Calculated properties

formula, space group, system, method, remark, result, expt.
hexagonal Sc2NbAlB8, "P6/mmm, #191", -, r2SCAN, -, calculated density 4.39 g/cm3; E_compound − E_competing phases 44 meV per atom; cohesive energy of the solid 6.33 eV per atom; DOS at the Fermi level 0.18 per eV per atom, -
orthorhombic Cu7Se2S2, "Cmmm, #65", -, r2SCAN, -, theoretical band gap 0.00 eV, -
rhombohedral Ba2Pt6AlSi, "R-3m, #166", -, r2SCAN, -, "CIELAB lightness 76; CIELAB a* (+ red, − green) 1; b* -2; metric chroma C*ab 2", -
monoclinic Ta2O2(Se2O5)(SeO3)2, "Pc, #7", -, HSE06, -, theoretical band gap 4.12 eV, -
monoclinic CsHSeO4, "P2_1/c, #14", hole-type charge carriers, HSE06 + SOC, "The holes are so heavy that they may hop rather than move in bands, which the calculation assumes", thermopower S with 1e+18 carriers/cm³ at 900 K 851 μV K⁻¹; thermopower S with 1e+19 carriers/cm³ at 900 K 652 μV K⁻¹; thermopower S with 1e+20 carriers/cm³ at 900 K 454 μV K⁻¹; thermopower S with 1e+21 carriers/cm³ at 900 K 254 μV K⁻¹, -
monoclinic TeOF2, "P2_1, #4", -, r2SCAN+rVV10 shifted to the HSE06 gap, -, n∞ 1.82; high-frequency dielectric constant 3.33; 589 nm refractive index 1.86; zero-frequency electronic birefringence Δn(0) 0.011; 589 nm birefringence 0.013; Abbe coefficient 34, -
monoclinic ScNi8P2, "C2/m, #12", -, r2SCAN, -, interband contribution to ε2 at 3 eV 10; interband contribution to ε2 at 5 eV 6.0, -
monoclinic NbRh2Pt6, "C2/m, #12", -, r2SCAN, -, bulk resistivity times mean free path along the axis where the product is largest 12.4 ×10⁻¹⁶ Ω m²; spin polarisation of the current 0.0 %, -
C13H22O2, Cc, -, HSE06, -, theoretical band gap 4.96 eV, -
C16H14N4O4, P-1, -, r2SCAN+rVV10 shifted to the HSE06 gap, -, refractive index at 589 nm in a direction 31° from the a axis 1.94; refractive index at 589 nm at 28° to the c axis 2.25; n(589 nm) at 47° from the b axis 2.84, -
triclinic RbOsH2Br8, "P-1, #2", -, r2SCAN+rVV10, -, volume 27.2 A^3/atom, -
tetragonal Pb3O4, "P4_2/mbc, #135", -, PBEsol, -, volume 18.6 A^3/atom, "volume 18.20 Å³/atom (293 K, diffraction)"
rhombohedral VSeS, "R-3m, #166", -, r2SCAN+rVV10, -, minimum vanadium–sulfur bond distance d_min 2.34 Å; minimum vanadium–selenium bond distance d_min 2.51 Å, -
monoclinic YMg2Cu2, "P2_1/m, #11", -, r2SCAN, -, bulk resistivity times mean free path along the axis where the product is largest 21.2 ×10⁻¹⁶ Ω m², -
monoclinic BaAm(PO4)2, "C2/c, #15", -, r2SCAN, -, valence band effective density of states Nv at room temperature 6.5e+20 cm⁻³; spacing between the uppermost valence band and the next one of like spin 0.00 eV; separation of the valence-band edges of the two spin channels 0.48 eV, -
orthorhombic LaIBr2, "Cmcm, #63", -, r2SCAN+rVV10, -, Vzz(La) 6.14 ×10²¹ V/m²; EFG asymmetry parameter η at the La site 0.95; La quadrupolar coupling constant CQ (absolute value) 30.6 MHz; position of the highest-frequency peak in the lanthanum NQR spectrum 5.92 MHz; Vzz(I) -24.2 ×10²¹ V/m²; EFG asymmetry parameter η at the I site 0.38, -
Hf3Ga, Cmcm, -, r2SCAN, -, Hf 5d electron count per atom (filled states) 3.0; band center ε_5d − EF of occupied Hf states -1.55 eV; Ga 4s electron count per atom (filled states) 1.1; band center ε_4s − EF of occupied Ga states -6.73 eV; Ga 4p electron count per atom (filled states) 2.5; band center ε_4p − EF of occupied Ga states -2.47 eV, -
NbNi5Zn2, I4/mmm, -, r2SCAN, -, ε1 at 633 nm -3.8; Im(ε) at 633 nm 48, -
tetragonal Y5Ag2Sb, "I4/mcm, #140", -, r2SCAN, -, Fermi-level DOS including spin-orbit effects 0.85 per eV per atom, -
orthorhombic MgCoAs(010) surface, "Pnma, #62", 5.9 Å film, HSE06, -, DOS within ~0.2 eV of EF 0.651 states/eV per atom, -
monoclinic Ba6PN2, "C2/m, #12", -, r2SCAN, -, unit cell dimension a 18.70 Å; lattice constant b 4.233 Å; c lattice constant 9.793 Å; calculated density 4.030 g/cm3; average nearest-neighbor distance 2.794 Å; conventional-cell β 110.1 °, -
trigonal AgUI6, "P-31m, #162", -, r2SCAN+rVV10, -, electron eff. mass (ab plane) 4.0 mₑ; effective electron mass in the c direction 3.0 mₑ, -
orthorhombic Ti2IrSi5, "C222, #21", on the lattice of Ti2IrAl5, HISS+SOC, -, DOS within ~0.2 eV of EF 0.459 states/eV per atom, -
trigonal Sc9Ga3O2, "P-3m1, #164", -, r2SCAN, -, total magnetic moment per atom 0.25 Bohr magnetons per atom, -
Sc4SeS3, Cmmm, -, r2SCAN, -, interband contribution to ε2 at 3 eV 1.1; interband contribution to ε2 at 5 eV 6.6, -
tetragonal TaVO4, "I4_1md, #109", -, r2SCAN+U, -, energy above hull (E_hull) 0.0 meV per atom; calculated density 7.38 g/cm3; heat of formation with spin-orbit effects included -2.956 eV per atom, -
tetragonal Cs2KCd2Br7, "I4/mmm, #139", -, r2SCAN+rVV10, -, K quadrupolar coupling constant CQ (absolute value) 0.254 MHz; position of the highest-frequency peak in the potassium NQR spectrum 0.127 MHz; Vzz(Cd) -2.55 ×10²¹ V/m²; EFG asymmetry parameter η at the Cd site 0.00, -
hexagonal Mg6RhGa2, "P-62m, #189", -, r2SCAN, -, ε1 at 633 nm -19; Im(ε) at 633 nm 28, -
rhombohedral Bi6GeSe10, "R-3m, #166", -, r2SCAN+rVV10, -, theoretical lowest direct bandgap including spin-orbit interaction 0.07 eV, -
tetragonal Ni3Ga, "I4/mmm, #139", -, PBEsol, -, softest optical mode frequency at q = 0 (negative if unstable) 197.9 1/cm; basal-plane resistivity due to electron-phonon scattering at room temperature 12.28 uOhm cm; c-axis electron-phonon resistivity at room temperature 7.244 uOhm cm; λep 0.161; mean free path of electrons at room temperature 10.05 nm, -
LaPd2Sn2, I4/mmm, -, r2SCAN, -, La 5d electron count per atom (filled states) 2.0; band center ε_5d − EF of occupied La states -1.97 eV; La 4f electron count per atom (filled states) 0.1; band center ε_4f − EF of occupied La states -1.74 eV; Pd 4d electron count per atom (filled states) 9.3; band center ε_4d − EF of occupied Pd states -3.13 eV, -
a-HfSiO4, -, "substitutional Cl on the O site, mean over sites, Fermi level at the valence band's top, against Cl2 molecules and O2 molecules", HSE06, this method failed its lab check; a learned potential made the glass, formation energy in charge state +1 -0.30 eV; formation energy in charge state 0 4.64 eV, -